According to r2SCAN+U, GeVO4 in Cmmm (at 600 K) has a lattice thermal conductivity (a) of 10 W/(m K), a lattice thermal conductivity (b) of 12 W/(m K) and a lattice thermal conductivity (c) of 16 W/(m K). At the DFT-r2SCAN level, Sr2AgAuO4 in C2/m (at 300 K) shows a lattice thermal conductivity (a) of 7.5 W/(m K), a lattice thermal conductivity (b) of 5.4 W/(m K) and a lattice thermal conductivity (c) of 5.0 W/(m K). According to r2SCAN+U, CrIrF6 in R-3 (at 300 K) has a lattice thermal conductivity of 17 W/(m K), an isotopically pure lattice thermal conductivity of 17 W/(m K), a lattice thermal conductivity in 100 nm grains of 11 W/(m K), a lattice thermal diffusivity of 6.2 mm²/s, an isochoric heat capacity of 2.79 MJ/(m³ K) and a heat capacity weighted anharmonic linewidth percent of frequency of 1.8. According to DFT-r2SCAN, NaScP2S6 in Fdd2 (at 300 K) has a lattice thermal conductivity (a) of 0.71 W/(m K), a lattice thermal conductivity (b) of 1.2 W/(m K) and a lattice thermal conductivity (c) of 1.6 W/(m K). According to r2SCAN+U, CoGeF6 in R-3 (at 600 K) has a lattice thermal conductivity (a) of 2.8 W/(m K), a lattice thermal conductivity (b) of 2.8 W/(m K) and a lattice thermal conductivity (c) of 3.7 W/(m K). At the r2SCAN+U level, Mg6NiMnO8 in P4/mmm (at 300 K) shows a lattice thermal conductivity of 26 W/(m K), an isotopically pure lattice thermal conductivity of 27 W/(m K), a lattice thermal conductivity in 100 nm grains of 12 W/(m K), a lattice thermal diffusivity of 7.9 mm²/s, an isochoric heat capacity of 3.33 MJ/(m³ K) and a heat capacity weighted anharmonic linewidth percent of frequency of 1.1. According to r2SCAN+U, RbUO3 in Pm-3m (at 600 K) has a lattice thermal conductivity of 4.2 W/(m K), an isotopically pure lattice thermal conductivity of 4.2 W/(m K), a lattice thermal conductivity in 100 nm grains of 3.7 W/(m K), a lattice thermal diffusivity of 1.7 mm²/s, an isochoric heat capacity of 2.44 MJ/(m³ K) and a heat capacity weighted anharmonic linewidth percent of frequency of 4.9. According to r2SCAN+rVV10, InSbS4 in P2/m (at 600 K) has a lattice thermal conductivity of 3.7 W/(m K), an isotopically pure lattice thermal conductivity of 3.7 W/(m K), a lattice thermal conductivity in 100 nm grains of 2.7 W/(m K), a lattice thermal diffusivity of 2.1 mm²/s, an isochoric heat capacity of 1.76 MJ/(m³ K) and a heat capacity weighted anharmonic linewidth percent of frequency of 4.7. At the r2SCAN+U level, CoGaCrO4 in P4122 (at 600 K) shows a lattice thermal conductivity of 11 W/(m K), an isotopically pure lattice thermal conductivity of 11 W/(m K), a lattice thermal conductivity in 100 nm grains of 6.1 W/(m K), a lattice thermal diffusivity of 3.1 mm²/s, an isochoric heat capacity of 3.65 MJ/(m³ K) and a heat capacity weighted anharmonic linewidth percent of frequency of 2.2. At the DFT-r2SCAN level, Cd2P3Cl in C2/c (at 300 K) shows a lattice thermal conductivity of 1.8 W/(m K), an isotopically pure lattice thermal conductivity of 1.8 W/(m K), a lattice thermal conductivity in 100 nm grains of 1.3 W/(m K), a lattice thermal diffusivity of 1.1 mm²/s, an isochoric heat capacity of 1.64 MJ/(m³ K) and a heat capacity weighted anharmonic linewidth percent of frequency of 3.2. According to r2SCAN+U, ZnNiFeF6 in P42nm (at 300 K) has a lattice thermal conductivity of 7.4 W/(m K), an isotopically pure lattice thermal conductivity of 7.5 W/(m K), a lattice thermal conductivity in 100 nm grains of 5.6 W/(m K), a lattice thermal diffusivity of 2.4 mm²/s, an isochoric heat capacity of 3.05 MJ/(m³ K) and a heat capacity weighted anharmonic linewidth percent of frequency of 2.4. According to r2SCAN+rVV10, Rb2ZrAs2S6 in P-3 (at 300 K) has a lattice thermal conductivity (a) of 1.3 W/(m K), a lattice thermal conductivity (b) of 1.3 W/(m K) and a lattice thermal conductivity (c) of 0.70 W/(m K). At the r2SCAN+U level, LiFeP2O7 in P21 (at 600 K) shows a lattice thermal conductivity of 2.2 W/(m K), an isotopically pure lattice thermal conductivity of 2.2 W/(m K), a lattice thermal conductivity in 100 nm grains of 1.8 W/(m K), a lattice thermal diffusivity of 0.71 mm²/s, an isochoric heat capacity of 3.03 MJ/(m³ K) and a heat capacity weighted anharmonic linewidth percent of frequency of 4.6. At the DFT-r2SCAN level, HoMoB4 in Pbam (at 300 K) shows a lattice thermal conductivity of 32 W/(m K), an isotopically pure lattice thermal conductivity of 34 W/(m K), a lattice thermal conductivity in 100 nm grains of 10 W/(m K), a lattice thermal diffusivity of 12 mm²/s, an isochoric heat capacity of 2.59 MJ/(m³ K) and a heat capacity weighted anharmonic linewidth percent of frequency of 0.38. At the DFT-r2SCAN level, Ni8GeSi7 in P-1 (at 300 K) (remark: metallic, and in good metals electrons carry most of the heat; the lattice part leaves out scattering by electrons, so may be too high) shows a lattice thermal conductivity (a) of 7.7 W/(m K), a lattice thermal conductivity (b) of 7.5 W/(m K) and a lattice thermal conductivity (c) of 7.3 W/(m K). According to r2SCAN+U, CuCr3O8 in C2/m (at 600 K) has a lattice thermal conductivity (a) of 2.1 W/(m K), a lattice thermal conductivity (b) of 2.6 W/(m K) and a lattice thermal conductivity (c) of 1.3 W/(m K). According to DFT-r2SCAN, MgAl2O4 in Cmcm (at 600 K) has a lattice thermal conductivity of 7.6 W/(m K), an isotopically pure lattice thermal conductivity of 7.6 W/(m K), a lattice thermal conductivity in 100 nm grains of 6.6 W/(m K), a lattice thermal diffusivity of 1.8 mm²/s, an isochoric heat capacity of 4.35 MJ/(m³ K) and a heat capacity weighted anharmonic linewidth percent of frequency of 3.7. According to DFT-r2SCAN, thiospinel CuFeCr4S8 (at 600 K) has a lattice thermal conductivity of 6.4 W/(m K), an isotopically pure lattice thermal conductivity of 6.4 W/(m K), a lattice thermal conductivity in 100 nm grains of 3.8 W/(m K), a lattice thermal diffusivity of 2.8 mm²/s, an isochoric heat capacity of 2.31 MJ/(m³ K) and a heat capacity weighted anharmonic linewidth percent of frequency of 1.7. At the r2SCAN+U level, NiGa2O4 in Imma (at 300 K) shows a lattice thermal conductivity of 36 W/(m K), an isotopically pure lattice thermal conductivity of 36 W/(m K), a lattice thermal conductivity in 100 nm grains of 13 W/(m K), a lattice thermal diffusivity of 12 mm²/s, an isochoric heat capacity of 3.07 MJ/(m³ K) and a heat capacity weighted anharmonic linewidth percent of frequency of 1.1. As measured, NiGa2O4 (alloy, Fd-3m) has a thermal conductivity of 4 W/(m K) (film, 40 nm, 295 K, time-domain thermoreflectance). At the DFT-r2SCAN level, Th2N2S in P-3m1 (at 300 K) shows a lattice thermal conductivity of 17 W/(m K), an isotopically pure lattice thermal conductivity of 17 W/(m K), a lattice thermal conductivity in 100 nm grains of 8.8 W/(m K), a lattice thermal diffusivity of 9.4 mm²/s, an isochoric heat capacity of 1.81 MJ/(m³ K) and a heat capacity weighted anharmonic linewidth percent of frequency of 0.75. At the DFT-r2SCAN level, La3BeSbS7 in P63 (at 300 K) shows a lattice thermal conductivity (a) of 1.1 W/(m K), a lattice thermal conductivity (b) of 1.1 W/(m K) and a lattice thermal conductivity (c) of 1.4 W/(m K). According to DFT-r2SCAN, TlCoPaS3 in Cmcm (at 300 K) (remark: metallic, and in good metals electrons carry most of the heat; the lattice part leaves out scattering by electrons, so may be too high) has a lattice thermal conductivity (a) of 1.0 W/(m K), a lattice thermal conductivity (b) of 0.29 W/(m K) and a lattice thermal conductivity (c) of 1.4 W/(m K). According to DFT-r2SCAN, CsPdF3 in Pm-3m (at 300 K) has a lattice thermal conductivity of 3.2 W/(m K), an isotopically pure lattice thermal conductivity of 3.2 W/(m K), a lattice thermal conductivity in 100 nm grains of 2.7 W/(m K), a lattice thermal diffusivity of 1.4 mm²/s, an isochoric heat capacity of 2.28 MJ/(m³ K) and a heat capacity weighted anharmonic linewidth percent of frequency of 3.1. According to DFT-r2SCAN, Ba2ScGaO5 in Imma (at 300 K) has a lattice thermal conductivity (a) of 3.9 W/(m K), a lattice thermal conductivity (b) of 2.4 W/(m K) and a lattice thermal conductivity (c) of 3.2 W/(m K). At the DFT-r2SCAN level, half-Heusler LiAlSi (at 300 K) shows a lattice thermal conductivity of 20 W/(m K), an isotopically pure lattice thermal conductivity of 21 W/(m K), a lattice thermal conductivity in 100 nm grains of 13 W/(m K), a lattice thermal diffusivity of 10 mm²/s, an isochoric heat capacity of 2.01 MJ/(m³ K) and a heat capacity weighted anharmonic linewidth percent of frequency of 0.72. At the r2SCAN+rVV10 level, RhTe6Br3 in R-3c (at 300 K) shows a lattice thermal conductivity of 1.0 W/(m K), an isotopically pure lattice thermal conductivity of 1.0 W/(m K), a lattice thermal conductivity in 100 nm grains of 0.83 W/(m K), a lattice thermal diffusivity of 0.80 mm²/s, an isochoric heat capacity of 1.30 MJ/(m³ K) and a heat capacity weighted anharmonic linewidth percent of frequency of 2.3. At the r2SCAN+rVV10 level, Al2Te5 in C2/m (at 600 K) shows a lattice thermal conductivity (a) of 0.38 W/(m K), a lattice thermal conductivity (b) of 3.1 W/(m K) and a lattice thermal conductivity (c) of 0.60 W/(m K). At the DFT-r2SCAN level, Nd4Si3S12 in R3c (at 600 K) shows a lattice thermal conductivity (a) of 0.38 W/(m K), a lattice thermal conductivity (b) of 0.38 W/(m K) and a lattice thermal conductivity (c) of 0.56 W/(m K). According to DFT-r2SCAN, CuZn2(PO4)2 in P-1 (at 300 K) has a lattice thermal conductivity (a) of 8.6 W/(m K), a lattice thermal conductivity (b) of 6.9 W/(m K) and a lattice thermal conductivity (c) of 5.6 W/(m K). According to DFT-r2SCAN, Na4TlIn3O8 in R-3m (at 600 K) has a lattice thermal conductivity (a) of 3.5 W/(m K), a lattice thermal conductivity (b) of 3.5 W/(m K) and a lattice thermal conductivity (c) of 1.9 W/(m K). At the r2SCAN+rVV10 level, MnNb2S6 in C2/m (at 600 K) shows a lattice thermal conductivity of 7.9 W/(m K), an isotopically pure lattice thermal conductivity of 7.9 W/(m K), a lattice thermal conductivity in 100 nm grains of 5.2 W/(m K), a lattice thermal diffusivity of 3.8 mm²/s, an isochoric heat capacity of 2.06 MJ/(m³ K) and a heat capacity weighted anharmonic linewidth percent of frequency of 2.2. According to DFT-r2SCAN, Ta3Si in P42/n (at 600 K) (remark: metallic, and in good metals electrons carry most of the heat; by PBEsol, their part is 5.5 W/(m K) at 300 K; the lattice part leaves out scattering by electrons, so may be too high) has a lattice thermal conductivity (a) of 5.3 W/(m K), a lattice thermal conductivity (b) of 5.3 W/(m K) and a lattice thermal conductivity (c) of 6.1 W/(m K).